hybrid DFT (HSE06) gives strontium hafnate in R-3c a calculated band-gap energy of 5.75 eV. Experimentally, SrHfO3 (cubic perovskite, Pm-3m) has a band gap of 6.1 eV.
GW (G₀W₀@r2SCAN) predicts that CdZnSe2 in Pmn21 has a calculated band-gap energy of 2.09 eV. Measurements on CdZnSe2 (alloy, F-43m) find a band gap of 2.1 eV (experimental value quoted from Adachi's 2009 compilation).
hybrid DFT (HSE06) predicts that MoRh2 in I4/mmm has a calculated band-gap energy of 0.00 eV. As measured, MoRh2 (ε, hexagonal, P63/mmc) has a band gap of 0 eV (a metal, no gap).
hybrid DFT (HSE06) predicts that Cs2SnI5Cl in I4mm has a calculated band-gap energy of 1.01 eV.
r2SCAN+D3(BJ) predicts that ordered RhCd0.5Mg1.5 in Cmmm has a calculated band-gap energy of 0.00 eV.
AM05+U gives BeZn3S4 in P-43m a calculated band-gap energy of 3.05 eV.
hybrid DFT (HSE06) predicts that wurtzite GaAs in P63mc has a calculated band-gap energy of 1.35 eV. When GaAs (cubic, F-43m) is measured, the band gap is 1.42 eV (direct).
hybrid DFT (HSE06) predicts that Pb2Zn2S3Te in Amm2 (at 2 GPa) has a calculated band-gap energy of 0.79 eV.
evGW0@r2SCAN gives ordered Sn0.125Si0.875 in Cm ((001) in-plane biaxial strain of -0.8%) a calculated band-gap energy of 0.77 eV.
rSCAN predicts that Ca3MgC6 in Pm has a calculated band-gap energy of 1.36 eV.
hybrid DFT (HSE06) predicts that La2YNpO8 in P2/m has a calculated band-gap energy of 1.91 eV.
r2SCAN+rVV10 predicts that HgIn4Br4 in C2/m has a calculated band-gap energy of 1.33 eV.
DFT (r2SCAN) predicts that UCo2Si2 in Fmmm ((001) in-plane biaxial strain of +2%) has a calculated band-gap energy of 0.00 eV.
HLE17 predicts that La3Cu in P4/mmm has a calculated band-gap energy of 0.00 eV.
AM05 gives SrZnAsH in R-3m (constrained to the CaZnAsH lattice) a calculated band-gap energy of 0.64 eV.
LDA (VWN) predicts that Ca2ZnNSb in P4/mmm has a calculated band-gap energy of 0.00 eV.
hybrid DFT (HSE06) predicts that Ba3SrCo4O12 in Pm has a calculated band-gap energy of 2.82 eV.
hybrid DFT (HSE06) predicts that CaIrSiO6 in P-31c has a calculated band-gap energy of 1.70 eV.
r2SCAN+rVV10 gives C11H24BrNO2 in P-1 a calculated band-gap energy of 4.84 eV.
hybrid DFT (HSE06) predicts that Pr4O3I4 in Pmm2 (remark: 4f levels left out) has a calculated band-gap energy of 1.27 eV.
PBEsol+DMFT gives the (010) face of TiW2NbO8 in Imm2 (6.9 Å thin film) a calculated band-gap energy of 0.00 eV.
DFT (r2SCAN) predicts that YZrCo6B4 in Pmmm has a calculated band-gap energy of 0.00 eV.
DFT (r2SCAN) gives HfTiGe2Sb2 in P4mm a calculated band-gap energy of 0.00 eV.
hybrid DFT (HSE06) predicts that C6H13Cl2NO in P-1 has a calculated band-gap energy of 6.40 eV.